DFT results

| crystal | symmetry | case | experimental value | method | remark | result |
|---|---|---|---|---|---|---|
| Ni2MnIn | Fm-3m | - | volume = 14.01 Å³/atom (diffraction) | r2SCAN | - | volume 13.7 Å³ per atom |
| Pt6FeV2 | P-62m, #189 | - | - | PBEsol | not the ground state | lowest optical phonon at the zone centre (negative if imaginary) 78.58 cm⁻¹ |
| Ca2MnN2 | C2/m | - | - | MACE-MPA-0 (machine-learned potential) | - | lowest optical phonon at the zone centre (negative if imaginary) 128.9 cm⁻¹ |
| Co2PaUO8 | I-4m2 | - | - | HSE06 | - | sizes of the largest moments within atomic spheres (Co) 2.92 μB; sizes of the largest moments within atomic spheres (O) 0.16 μB; sizes of the largest moments within atomic spheres (U) 0.11 μB |
| PtPd2HgO6 | Cmmm, #65 | - | - | r2SCAN | - | electrons per atom (filled shells, O 2p) 4.9; band centre from the Fermi level (filled shells, O 2p) -4.63 eV |
| CoCl2O8 | R-3, #148 | - | - | r2SCAN+rVV10 | - | mean Bader basin volume (Co) 9.0 Å³; mean Bader basin volume (Cl) 5.4 Å³; mean Bader basin volume (O) 14.0 Å³ |
| MnBeF6 | P2_1/c, #14 | - | - | r2SCAN | - | bulk modulus 19 GPa |
| LiBrO4 | I-4, #82 | - | - | r2SCAN+rVV10 | - | density 2.66 g/cm³; energy above competing phases 271 meV/atom; cohesive energy 2.77 eV/atom |
| MnB2I8 | C2/m | - | - | r2SCAN+U+rVV10 | - | electron effective mass 1.20 electron masses |
| RhNiBO5 | P-1, #2 | - | - | r2SCAN+U | - | elastic constant (C24) 38.5 GPa; elastic constant (C25) 12.7 GPa; elastic constant (C26) -27.7 GPa; elastic constant (C34) -7.2 GPa; elastic constant (C35) 0.5 GPa; elastic constant (C36) -14.2 GPa |
| SiN2 | Pa-3, #205 | - | - | PBEsol | without LO-TO splitting | highest zone-center phonon 1023 cm⁻¹ |
| PtVSe2Te2 | P3m1, #156 | - | - | rev-vdW-DF2 | - | volume 23.4 Å³ per atom |
| Mn4Co8SnPb3 | Pm-3m | - | - | PBEsol+DMFT | - | largest lasting moment of a d shell in the paramagnet 3.631 μB; largest instantaneous moment of a d shell 3.763 μB |
| Na2MgI2Br2 | Cmmm | - | - | r2SCAN+rVV10 | - | electron density of states mass 0.51 m_e; effective density of conduction states at 300 K 9.2e+18 per cm³; distance to the next conduction band 1.28 eV; hole mass 1.1 m_e; hole density of states mass 4.8 m_e; effective density of valence states at 300 K 2.7e+20 per cm³ |
| AlBiSe3 | R3m, #160 | - | - | rVV10 | - | electron effective mass 0.27 electron masses |
| (001) PtRu6Ta5 surface | Immm, #71 | t_film = 12.7 Å | - | optPBE-vdW | - | density of states within about 0.2 eV of the Fermi level 0.688 states/eV per atom |